Computed values

KNa$_{2}$BN$_{2}$ [I4/mmm] / r²SCAN+rVV10 / density ρ: 2.29 g/cm3 / E$_{hull}$ (compound itself excluded from the hull): -37 meV per atom / cohesive energy per atom: 3.86 eV/atom
ScReC2 [P63/mmc] / GGA-PBE / bulk elastic modulus: 274 GPa
Sr$_{4}$TeS$_{3}$ [Pm$\bar{3}$m] / GGA-PBEsol / computed VBM–CBM gap: 2.00 eV
RhIrS$_{3}$ [R$\bar{3}$], temperature: 300 / r²SCAN / Γ$_{4ph}$/Γ$_{total}$ of heat-carrying phonons at room temperature (r2SCAN, BTE): 2 % / MFP below which phonons contribute 50% of κ$_{lat}$ at room temperature (r²SCAN, BTE): 148.2 nm
Al$_{2}$GaInSc$_{8}$N$_{12}$ [P$\bar{1}$], -4.5% equibiaxial strain in (001) / GGA-PBE / energy relative to the unstrained structure: 73.77 meV per atom / avg. in-plane stress (+ = tension): -25.75 GPa
SrBeF$_{4}$ [P2$_{1}$/c], temperature: 300 / r²SCAN / LTC in the direction of easiest heat flow at room temperature from the phonon Boltzmann equation at the r2SCAN level: 1.31 W m-1 K-1 / isotopically pure average lattice thermal conductivity at room temperature (r2SCAN, BTE): 1.25 W m-1 K-1 / Γ$_{4ph}$/Γ$_{total}$ of heat-carrying phonons at room temperature (r2SCAN, BTE): 17 % / MFP below which phonons contribute 50% of κ$_{lat}$ at room temperature (r²SCAN, BTE): 4.4 nm / lattice thermal conductivity κ$_{a}$ at room temperature from r2SCAN BTE calculations: 1.28 W m-1 K-1 / κ$_{L}$ along b at room temperature (r2SCAN, phonon BTE): 1.23 W m-1 K-1
low-cristobalite AlPO$_{4}$ [C222$_{1}$] / LDA / directionally averaged hole effective mass (harmonic mean): 2.323 m₀
CsAgF$_{3}$ perovskite / HSE / computed smallest direct band-gap energy E$_{g}$,dir: 2.17 eV / density ρ: 5.25 g/cm3 / E$_{hull}$ (compound itself excluded from the hull): -29 meV per atom
SnF$_{3}$ [I4/mmm] / r²SCAN with independent particles and HSE06's gap, where absorption reaches 1 per μm (remark: by direct transitions alone, 2.17 eV above the indirect gap) / threshold energy hν for an absorption coefficient of 1 per micron: 4.20 eV
KGaF$_{3}$ [R$\bar{3}$m] / r²SCAN+rVV10 / volume per atom: 15.9 Å^3/atom
KNa3H4 [Pm-3m] / GGA-PBEsol / G$_{H}$: 16.40 GPa / isotropic Young's modulus in the Voigt–Reuss–Hill (VRH) scheme: 39.02 GPa / max. Γ phonon freq. (computed cell): 908.6 cm⁻¹ / ΔH$_{mix}$ relative to NaH (Fm$\bar{3}$m) and KH (Fm$\bar{3}$m): 45.77 meV per atom / ν$_{VRH}$: 0.189 / longitudinal wave speed c$_{L}$ in a polycrystal: 5.452 km/s
Cs4ZnAs2 [R-3m] / r²SCAN / volume per atom: 45.9 Å^3/atom
famatinite Cu$_{3}$SbS$_{4}$ [I$\bar{4}$2m], [110]–[001] shear strain: +1.5% / GGA-PBEsol / mean density of states in a window of roughly ±0.2 eV centred on E$_{F}$: 0.266 states/eV per atom / energy relative to the unstrained structure: 0.523 meV per atom / τ: 0.582 GPa
CsTlO$_{2}$ [R$\bar{3}$m] / B3LYP / magnetic moment: 0.00 μB/atom
AcAsSe [P2$_{1}$/m] / r²SCAN+rVV10 / reaction energy for release of solid selenium: 1.86 eV per Se atom / weight loss as selenium in the first decomposition step: 20.7 %
LiMnO$_{2}$ [I4$_{1}$/amd] / r²SCAN+U / magnetic moment: 0.00 μB/atom
B19 AuCd, (100) facet / GGA-PBE / electron work function: 4.54 eV
La$_{2}$TaNbO$_{8}$ [C2], -2.25% biaxial strain in (100), no Poisson relaxation / r²SCAN / computed direct band gap: 4.431 eV
YAB (YAl$_{3}$(BO$_{3}$)$_{4}$) [R32] / HSE / computed smallest direct band-gap energy E$_{g}$,dir: 7.42 eV; vs measured: optical gap 7.29 eV (vacuum-ultraviolet transmission cutoff)
BAlN2 [P-4m2] / SCAN / volume per atom: 8.0 Å^3/atom
CsAu [Pm$\bar{3}$m] / GGA-PBEsol / ν$_{VRH}$: 0.271 / longitudinal wave speed c$_{L}$ in a polycrystal: 1.849 km/s / v$_{t}$ (polycrystal): 1.037 km/s / Θ$_{D}$ (elastic): 104.3 K; vs measured: Debye temperature 72 K (CsCl type, from Moessbauer data, at 1 bar, Au-197 Moessbauer)
NaGaCl4 [P212121] / r²SCAN+rVV10 / magnetic moment: 0.00 μB/atom
PbHgSiTe4 [I-4] / r²SCAN+rVV10 / formation energy from the elements: -0.17 eV/atom
LuNi [Cmcm] / r²SCAN / density ρ: 10.54 g/cm3 / E$_{hull}$ (compound itself excluded from the hull): -47 meV per atom / cohesive energy per atom: 4.94 eV/atom / DOS(E$_{F}$): 0.63 per eV per atom
K2PdPt2Se4 [Fmmm] / r²SCAN+rVV10 / electron DOS mass: 1.22 m₀ / m*$_{e}$ along the lightest axis: 0.28 m₀ / electron effective mass in the heaviest direction: 2.52 m₀ / energy separation to the next conduction band at the CBM: 0.75 eV / density of states effective mass of holes m$_{dh}$: 0.74 m₀ / hole effective mass in the lightest direction: 0.36 m₀
ZrNbC$_{2}$ [Pmmn], 2/2 superlattice / GGA-PBEsol / mean density of states in a window of roughly ±0.4 eV centred on E$_{F}$: 0.311 states/eV per atom / G$_{H}$: 196.9 GPa / isotropic Young's modulus in the Voigt–Reuss–Hill (VRH) scheme: 477.6 GPa / ν$_{VRH}$: 0.213 / longitudinal wave speed c$_{L}$ in a polycrystal: 8.588 km/s / v$_{t}$ (polycrystal): 5.185 km/s; vs measured: Zr0.5Nb0.5C (alloy, Fm-3m): Young's modulus 451 GPa (before irradiation)
Na$_{2}$SrC [Fm$\bar{3}$m] / r²SCAN+rVV10 / computed VBM–CBM gap: 0.18 eV
NiMn$_{2}$O$_{4}$Br [P4/nmm] / GGA-PBE / formation energy from the elements: -1.15 eV/atom
ScHS [P4/nmm] / HSEsol / computed smallest direct band-gap energy E$_{g}$,dir: 0.53 eV / density ρ: 3.49 g/cm3 / E$_{hull}$ (compound itself excluded from the hull): 118 meV per atom
Li4Cr2RuO7 [P1] / r²SCAN+rVV10 / magnetic moment: 0.29 μB/atom
Al2NP [Pmc21] / PET-OMat-S (machine-learned potential) / G$_{H}$: 64.15 GPa / isotropic Young's modulus in the Voigt–Reuss–Hill (VRH) scheme: 163.4 GPa / ν$_{VRH}$: 0.274 / empirical-model Hv: 9.686 GPa / longitudinal wave speed c$_{L}$ in a polycrystal: 8.671 km/s / v$_{t}$ (polycrystal): 4.840 km/s
MnNiAs [Pnma] / r²SCAN / density ρ: 7.53 g/cm3 / cohesive energy per atom: 3.98 eV/atom / DOS(E$_{F}$): 0.243 per eV per atom